{"compound": "BiNi2Te2", "space_group": "R-3m, no. 166", "method": "r2SCAN+rVV10", "theoretical E_g (with SOC) [eV]": 0.00}
{"compound": "HfTi3O8", "space_group": "P-1, no. 2", "system": "Cr_Hf defect", "method": "r2SCAN with HSE06 band edges", "number of unpaired spins in charge state +2": 0.00, "number of unpaired spins in charge state +1": 1, "number of unpaired spins in charge state 0": 2, "number of unpaired spins in charge state -1": 3}
{"compound": "monoclinic ZrO2", "system": "Ge_Zr–Ti_Zr pair", "method": "PBE0", "remark": "the host may rearrange around Ge_Zr–Ti_Zr(+2)", "double donor level (2+/+) above E_v [eV]": 0.73}
{"compound": "BaPuCl5", "space_group": "C2/c, no. 15", "method": "r2SCAN+U", "abs(m_spin) on Pu (SOC) [μB]": 4.54, "total m_s (with SOC) [μB per formula unit]": 4.86}
{"compound": "SrYMg2Ni8", "space_group": "R3m, no. 160", "method": "r2SCAN meta-GGA", "Sr 4d projected DOS at the Fermi level (states/eV per Sr atom)": 0.45, "Y 4d projected DOS at the Fermi level (states/eV per Y atom)": 0.51, "Ni 3d projected DOS at the Fermi level (states/eV per Ni atom)": 0.94}
{"compound": "Ag2CdGeS4", "space_group": "I-42m, no. 121", "method": "HSE06 + spin-orbit coupling", "S_a (undoped, 900 K) [μV K⁻¹]": -649, "Seebeck tensor component S_cc at 900 K without doping [μV K⁻¹]": -684}
{"compound": "Dion–Jacobson RbSr2Nb3O10", "system": "p-type carriers", "method": "r2SCAN + spin-orbit coupling", "maximum power factor per unit relaxation time (PF/τ) at 300 K [×10¹⁰ W/(m K² s)]": 20, "maximum power factor per unit relaxation time (PF/τ) at 600 K [×10¹⁰ W/(m K² s)]": 36, "maximum power factor per unit relaxation time (PF/τ) at 900 K [×10¹⁰ W/(m K² s)]": 46}
{"compound": "La2Cu4GaSi3", "space_group": "P-4m2, no. 115", "method": "r2SCAN meta-GGA", "imaginary part of the interband dielectric function at 0.5 eV": 59, "imaginary part of the interband dielectric function at 0.75 eV": 27, "imaginary part of the interband dielectric function at 1 eV": 18, "imaginary part of the interband dielectric function at 1.25 eV": 14, "imaginary part of the interband dielectric function at 1.5 eV": 15, "imaginary part of the interband dielectric function at 2 eV": 17}
{"compound": "C10H13BrO2", "space_group": "P2_1, no. 4", "method": "r2SCAN+rVV10", "average partial charge on carbon by Bader partitioning [e]": 0.17, "average partial charge on hydrogen by Bader partitioning [e]": 0.05, "average partial charge on oxygen by Bader partitioning [e]": -1.12, "average partial charge on bromine by Bader partitioning [e]": -0.16}
{"compound": "Sc2Ni3Rh", "space_group": "R-3m, no. 166", "method": "r2SCAN meta-GGA", "compression modulus [GPa]": 164}
{"compound": "La4AgAl3", "space_group": "P4/mmm, no. 123", "method": "r2SCAN meta-GGA", "ħω_p [eV]": 2.88, "RMS Fermi velocity [×10⁵ m/s]": 3.97, "ρλ [×10⁻¹⁶ Ω m²]": 28.6, "lowest Drude plasma frequency [eV]": 2.74, "max. plasma freq. [eV]": 2.95, "product of resistivity and electron mean free path along the most favourable axis [×10⁻¹⁶ Ω m²]": 26.4}
{"compound": "Na5HgF8", "space_group": "I-4, no. 82", "method": "r2SCAN shifted to the HSE06 gap", "refractive index in the long-wavelength limit": 1.74, "electronic part of the relative permittivity (ε_el)": 3.01, "index of refraction n for 589 nm light": 1.06, "double refraction at long wavelengths": 0.283, "double refraction for 589 nm light": 0.027, "direct absorption edge (α = 1 μm⁻¹) [eV]": 1.76}
{"compound": "C8H18N2O4", "space_group": "C2/m, no. 12", "method": "r2SCAN+D3(BJ)", "remark": "doubtful", "volume per atom [Å3/atom]": 8, "measured": "volume = 8.38 Å³/atom (298 K, diffraction)"}
{"compound": "zinc-blende GaN", "space_group": "F-43m", "system": "P on N's site", "method": "r2SCAN with HSE06 band edges", "full width at half maximum of the emission band at 300 K for electron capture at charge +1 [eV]": 0.34}
{"compound": "ZrN (100) [Fm-3m]/GeSb2Te4 (0001) [R-3m] junction", "method": "r2SCAN+rVV10", "remark": "this method failed a lab check: work of separation", "work of separation W_sep [J m⁻²]": 0.92}
{"compound": "amorphous O10Si90 (density 2.385 g/cm³)", "method": "r2SCAN+rVV10", "remark": "a learned potential made the glass; this method failed its lab check; its conductivities tend to be low", "harmonic (Allen-Feldman) thermal conductivity at 100 K [W m⁻¹ K⁻¹]": 0.442, "harmonic (Allen-Feldman) thermal conductivity at 150 K [W m⁻¹ K⁻¹]": 0.580, "harmonic (Allen-Feldman) thermal conductivity at 200 K [W m⁻¹ K⁻¹]": 0.659, "harmonic (Allen-Feldman) thermal conductivity at 250 K [W m⁻¹ K⁻¹]": 0.705, "harmonic (Allen-Feldman) thermal conductivity at 400 K [W m⁻¹ K⁻¹]": 0.766, "harmonic (Allen-Feldman) thermal conductivity at 500 K [W m⁻¹ K⁻¹]": 0.782}
{"compound": "SrGa2As2", "space_group": "P2/m, no. 10", "system": "Se_As defect, 2n site at (0.26, 0.5, 0.53), growth conditions most favorable to the defect", "method": "r2SCAN with HSE06 band edges", "ΔH_f (E_F = E_VBM + E_g/2) [eV]": 1.59}
{"compound": "AgIn3P2Te2", "space_group": "P-4m2, no. 115", "system": "p-type carriers", "method": "HSE06 + spin-orbit coupling", "peak relaxation-time-normalized power factor at 300 K with S at least 100 μV K⁻¹ in absolute value [×10¹⁰ W/(m K² s)]": 23}
{"compound": "C10H14O4Pt", "space_group": "P-1, no. 2", "method": "DD-RSH-CAM", "theoretical band gap E_g [eV]": 5.6}
{"compound": "Ti3Pt4Bi2Sb2", "space_group": "I-42m, no. 121", "method": "r2SCAN meta-GGA", "Ti-projected mean phonon frequency [1/cm]": 230, "Pt-projected mean phonon frequency [1/cm]": 118, "Bi-projected mean phonon frequency [1/cm]": 105, "Sb-projected mean phonon frequency [1/cm]": 154}
{"compound": "Cu12Zn3Si", "space_group": "P4/mmm, no. 123", "method": "r2SCAN meta-GGA", "electronic DOS at the Fermi energy [per eV per atom]": 0.29}
{"compound": "Ca7Sb3O2", "space_group": "I4/mmm, no. 139", "method": "HSE06 hybrid DFT", "formation enthalpy [eV per atom]": -1.7}
{"compound": "RhCuTe4", "space_group": "P2/m, no. 10", "system": "+0.8% uniaxial strain parallel to [100]", "method": "HSE06 hybrid DFT", "volume per atom [Å3/atom]": 26}
{"compound": "Sc3ZrGe2C2", "space_group": "P3m1, no. 156", "system": "Hf_Sc defect (site 1 of 3), substitution level 1/12", "method": "PET-OMAD-S (machine-learned potential)", "energy of substitution [eV]": -0.5}
{"compound": "Ca2Au3In6", "space_group": "P-62m, no. 189", "method": "r2SCAN meta-GGA", "electronic DOS at the Fermi energy [per eV per atom]": 0.31}
{"compound": "Ti7Cl16", "space_group": "P2_1/c, no. 14", "method": "r2SCAN+U", "ratio of bulk to shear moduli (K/G)": 1.42, "longitudinal speed of sound [km s⁻¹]": 3.28, "transverse sound velocity [km s⁻¹]": 1.98, "Debye sound velocity v_D [km s⁻¹]": 2.19, "Debye temperature (Θ_D) [K]": 225, "minimum phonon thermal conductivity [W m⁻¹ K⁻¹]": 0.48}
{"compound": "TaRu7", "space_group": "P-6m2", "system": "dilute Cu solute", "method": "r2SCAN meta-GGA", "remark": "it replaces Ru; with a chemical potential of 0.0 eV for the replaced atom", "solution energy referenced to the solute's elemental chemical potential [eV]": 0.40}
{"compound": "R-3m RbHoSe2(10-11) on P63mc ZnO(10-10)", "method": "r2SCAN+rVV10 with HSE06 band edges", "remark": "4f levels left out", "ΔE_v (RbHoSe2 relative to ZnO) [eV]": 1.06, "ΔE_c (RbHoSe2 relative to ZnO) [eV]": 1.11}
{"compound": "MoRu4Al3", "space_group": "Pmmm, no. 47", "method": "PET-MAD-S 1.6 (machine-learned potential)", "volume per atom [Å3/atom]": 14}
{"compound": "Ga2SnSi3O11", "space_group": "P1, no. 1", "method": "HSE06+D3(BJ)", "conduction-band effective mass [m0]": 0.58}
{"compound": "SrCeEuNbO6", "space_group": "P-1", "method": "r2SCAN+U", "remark": "Three compounds that might be among its lowest competing phases, Ce13Eu3O24 (structure by analogy, space group C2, with 40 atoms in its primitive cell), Ce15EuO24 (structure by analogy, space group C2, with 40 atoms in its primitive cell) and Ce7EuO12 (structure by analogy, space group I2_12_12_1, with 40 atoms in its primitive cell), went uncalculated, so the energy above the hull may be too low", "hull distance [meV/atom]": 14}
{"compound": "Ba2YGaTe5", "space_group": "Cmc21", "system": "Fe on Ga's site", "method": "r2SCAN+rVV10 with HSE06 band edges", "ZPL energy for hole capture by the -1 charge state [eV]": 0.83, "reorganisation energy λ for hole capture by a centre of charge -1 [eV]": 0.22, "average phonon energy ⟨ħω⟩ for hole trapping at a defect of charge -1 [meV]": 16, "lower bound on the HR factor for hole capture at charge -1": 14.0, "classical barrier for nonradiative hole capture in charge state -1 [eV]": 0.42, "emission peak energy for radiative hole capture in charge state -1 [eV]": 0.61}